tetragonal PuAgSe2 (P-421m, #113) | r²SCAN+rVV10 | net magnetic moment 1.25 μB per atom
monoclinic CdPb4S2Te3 (Cm, #8) | HSEsol | theoretical band gap 0.84 eV
monoclinic RuLa2Ba4SbO12 (C2/m, #12) | r²SCAN | rms displacement at 298 K (O, a) 0.111 Å | rms displacement at 298 K (O, b) 0.122 Å | rms displacement at 298 K (O, c) 0.111 Å
NaCl-type LiBr | r²SCAN+rVV10 (remark: without LO-TO splitting) | highest zone-center phonon frequency 176 cm⁻¹ [experiment: LiBr (Fm-3m): highest zone-centre phonon 171 cm⁻¹ (film, 295 K, far-infrared transmission minimum)]
tetragonal SnMn3As (P-4m2, #115) | HSE | formation energy -0.10 eV per atom
Li3Zn2SbO6 (C2/m), holes | r²SCAN with spin–orbit coupling | Seebeck coefficient at 600 K (doping 1e+18 per cm³) 840 μV/K | Seebeck coefficient at 600 K (doping 1e+19 per cm³) 642 μV/K | Seebeck coefficient at 600 K (doping 1e+20 per cm³) 444 μV/K | Seebeck coefficient at 600 K (doping 1e+21 per cm³) 253 μV/K
tetragonal PtPdV2 (P4/mmm, #123) | r²SCAN | states at Fermi level with spin-orbit coupling 0.91 per eV per atom
hexagonal PtScSi (P-62m, #189) | r²SCAN | colour CIELAB (L*) 72 | colour CIELAB (a*) 2 | colour CIELAB (b*) 2 | colour CIELAB (C*) 3
monoclinic U2Y4O11 (C2, #5) | r²SCAN+U | nearest neighbours (U–O) 2.15 Å | nearest neighbours (Y–O) 2.24 Å
lacunar spinel V4GaS8 (F-43m, #216) | MS2 | lattice constant a 9.833 Å [experiment: a = 9.665 Å (295 K, synchrotron powder X-ray diffraction)]
triclinic C16H32CoN2O16P4 (P-1, #2) | r²SCAN+rVV10 shifted to the HSE06 gap | onset of direct absorption at 1 per μm 7.42 eV | theoretical onset above band gap 2.51 eV | onset of direct absorption at 10 per μm 7.64 eV | direct absorption at 589 nm 0.00 per μm | efficiency of an ideal solar cell 0.5 μm thick by direct absorption 0.0 %
rhombohedral Sn3NaSbTe5 (R3m, #160) | r²SCAN+rVV10 | electrons per atom (filled shells, Te 5s) 1.8 | band centre from the valence band top (filled shells, Te 5s) -11.52 eV | electrons per atom (filled shells, Te 5p) 4.4 | band centre from the valence band top (filled shells, Te 5p) -2.93 eV
monoclinic WNbTa (C2/m, #12) | r²SCAN | colour CIELAB (L*) 78 | colour CIELAB (a*) 1 | colour CIELAB (b*) 2 | colour CIELAB (C*) 2
triclinic InAuSe2 (P1, #1) | DD-r²SCANH | theoretical band gap 2.37 eV
monoclinic Al2Ga2N3As (Cm, #8) | r²SCAN | formation energy -0.68 eV per atom
cubic In2AuNa3 (Fd-3m, #227) | r²SCAN | electrons per atom (filled shells, Au 5d) 9.6 | band centre from the Fermi level (filled shells, Au 5d) -4.76 eV | electrons per atom (filled shells, In 5s) 1.4 | band centre from the Fermi level (filled shells, In 5s) -5.24 eV | electrons per atom (filled shells, In 5p) 2.5 | band centre from the Fermi level (filled shells, In 5p) -2.44 eV